According to PBEsol, harmonic, Ga3MgEr [Imma] has a ratio of the lowest phonon gap's upper edge to its lower (1 if there is no gap) by PBEsol of 1, a zero-point energy by PBEsol of 27.1 meV per atom and a vibrational entropy at 298 K by PBEsol of 183.5 J/(mol K).

At the PBEsol, harmonic level, In4CsAs2 [I4/mmm] (element: Cs) shows a ratio of the lowest phonon gap's upper edge to its lower (1 if there is no gap) by PBEsol of 1, a zero-point energy by PBEsol of 18.1 meV per atom, a vibrational entropy at 298 K by PBEsol of 360.5 J/(mol K), a mean frequency of Cs's vibrations by PBEsol of 25 cm⁻¹ and a mean force constant of Cs by PBEsol of 6 N/m.

At the PET-OMAD-S (machine-learned potential) level, CdZnO2 [P3m1] shows an entropy at 298.15 K of 107.12 J/(mol K).

According to PET-OMAD-S (machine-learned potential), NaYO2 [R-3m] has a lowest optical phonon at the zone centre (negative if imaginary) of 125.2 cm⁻¹, a mean linear thermal expansion coefficient at 300 K of 15.02 10⁻⁶/K, a thermal expansion coefficient across the c axis at 300 K of 9.664 10⁻⁶/K, a thermal expansion coefficient along the c axis at 300 K of 25.72 10⁻⁶/K, a mean Grüneisen parameter at 300 K of 1.397 and a heat capacity at constant pressure at 300 K of 86.80 J/(mol K).

According to PBEsol, quasi-harmonic to first order, at constant pressure, KGaO2 (potassium metagallate) [P212121] has a heat capacity at constant pressure at 300 K by PBEsol of 83.6 J/(mol K).

According to a learned potential, harmonic, at constant volume, on a structure that the potential relaxed and DFT didn't, IrGdH2 [P63/mmc] (element: H) has a harmonic heat capacity at 298 K by a learned potential of 55.6 J/(mol K).

According to PBEsol, quasi-harmonic to first order, at constant pressure, with the electrons' part, if any, Ir5Mg2B2As [P4/mbm] has a heat capacity at constant pressure at 300 K by PBEsol of 223 J/(mol K).

At the r²SCAN+rVV10, harmonic, at constant volume level, InHg2LiTe4 [I-42m] shows a harmonic heat capacity at 298 K by r2SCAN of 191.2 J/(mol K).

At the PBEsol level, Al2Ru [I4/mmm] shows a mean linear thermal expansion coefficient at 300 K of 8.365 10⁻⁶/K, a mean Grüneisen parameter at 300 K of 1.716, a heat capacity at constant pressure at 300 K of 65.67 J/(mol K) and an entropy at 298.15 K of 66.51 J/(mol K). When Al2Ru (orthorhombic TiSi2 type, Fddd) is measured, the heat capacity is 62.01 J/(mol K) (ceramic, 300 K, laser flash).

At the a learned potential, quasi-harmonic to first order, at constant pressure, on a structure that the potential relaxed and DFT didn't level, Ni3MgB2 [P6222] shows a heat capacity at constant pressure at 300 K by a learned potential of 121.8 J/(mol K).

At the r²SCAN, quasi-harmonic to first order, at constant pressure, with the electrons' part, if any level, CaZnSbH [P4/nmm] shows a heat capacity at constant pressure at 300 K by r2SCAN of 82.4 J/(mol K).

According to harmonic phonons (r²SCAN+U, with PBEsol+U's Born charges), Mn5(HPO4)2(PO4)2·4H2O [C2/c] has a mean phonon frequency by r2SCAN+U of 765 cm⁻¹, a top of the phonon spectrum by r2SCAN+U of 3600 cm⁻¹, a zero-point energy by r2SCAN+U of 142.3 meV per atom and a harmonic heat capacity at 298 K by r2SCAN+U of 562 J/(mol K).